crystal, space group, case, observed, method, remark, mean atomic volume [Å^3/atom]
Hf₃Se (hafnium selenide), "I4̄, #82", -, -, DFT (r2SCAN), -, 20.0
Ti₅AgSb₃ (titanium silver antimonide), "P6₃/mcm, #193", -, -, DFT (r2SCAN), -, 18.3
VTiRh6, P4/mmm, -, -, DFT (r2SCAN), -, 13.7
intermetallic VRh₂Pt₄, "C2/m, #12", -, -, DFT (r2SCAN), -, 14.5
In1 S3 Sb1, "R3c, #161", -, -, MACE-MPA-0 (machine-learned potential), -, 25.5
Ca₂CoFe₂N₃ (calcium cobalt iron nitride), "Cmm2, #35", -, -, DFT (r2SCAN), -, 15.2
Al1 As1 In3 N1 P2, "Pm, #6", -, -, SOGGA11, -, 21.8
intermetallic OsAl₂, "Pnma, #62", -, -, PET-MAD-S 1.6 (machine-learned potential), -, 14.0
intermetallic TaRh₆Sn, "P4/mmm, #123", -, -, DFT (r2SCAN), -, 14.8
Rh2CdIn, Fm-3m, -, -, DFT (r2SCAN), -, 16.3
hcp Os, -, -, volume = 13.98 Å³/atom (diffraction), rev-vdW-DF2, -, 14.1
O6 Rb2 Te1 Ti1, "R3, #146", -, -, DFT (r2SCAN), -, 15.9
Ba2TiSnO6, Fm-3m, -, -, AM05, -, 13.3
intermetallic CoLi₇, "Fm3̄m, #225", -, -, DFT (PBEsol), not the ground state, 15.9
C₁₀H₈Br₂Cl₂Sb₂Pt, "P1̄, #2", -, -, HSE06+D3(BJ), -, 14.2
Au1 La2 Li1 O2 Se2, "P4̄m2, #115", -, -, DFT (PBEsol), -, 18.6
Sr₂MgRh₄Sb₃ (strontium magnesium rhodium antimonide), "P4̄m2, #115", -, -, DFT (r2SCAN), -, 21.5
CrCmOTe2, C2/m, -, -, DFT (r2SCAN), -, 21.8
intermetallic FeCo₆Rh, "Amm2, #38", -, -, DFT (r2SCAN), -, 11.5
LaBiS (lanthanum bismuth sulfide), "P4/nmm, #129", -, -, r2SCAN+rVV10, -, 27.7
Cs2LiAlF6, P-3m1, -, -, DFT (r2SCAN), -, 16.5
ordered Si₀.₂₅Ge₀.₇₅S, "C2, #5", -, -, r2SCAN+D3(BJ), -, 25.4
intermetallic Ba₂Ga₄Al, "P2₁/m, #11", -, -, DFT (r2SCAN), -, 25.7
BaNbS₃ (barium niobium sulfide), "Pm3̄m, #221", (001)-plane biaxial strain: +1.5%, -, PET-MAD-S 1.6 (machine-learned potential), -, 23.8
La2CoRuO6, P21/c, -, -, r2SCAN+U, -, 12.5
intermetallic RhCu₃Al₆, "P3m1, #156", -, -, hybrid DFT (HSE06), -, 15.0
CaFe₂N₃ (calcium iron nitride), "Cmc2₁, #36", -, -, DFT (r2SCAN), -, 12.5
intermetallic Ca₃LaAl₈, "P3m1, #156", -, -, DFT (r2SCAN), -, 21.6
Al3 B1 P4, "P4̄m2, #115", -, -, DFT (PBEsol), -, 18.1
Cu1 S1 Sc1 Se1, "C2/m, #12", -, -, DFT (r2SCAN), -, 19.6
intermetallic La₂NiPt₄Ga₃, "P4̄m2, #115", -, -, DFT (r2SCAN), -, 18.9
calcium ferrite-type CaAl₂O₄, -, -, CaAl2O4 (P21/c): volume = 12.73 Å³/atom (diffraction), DFT (r2SCAN), -, 9.4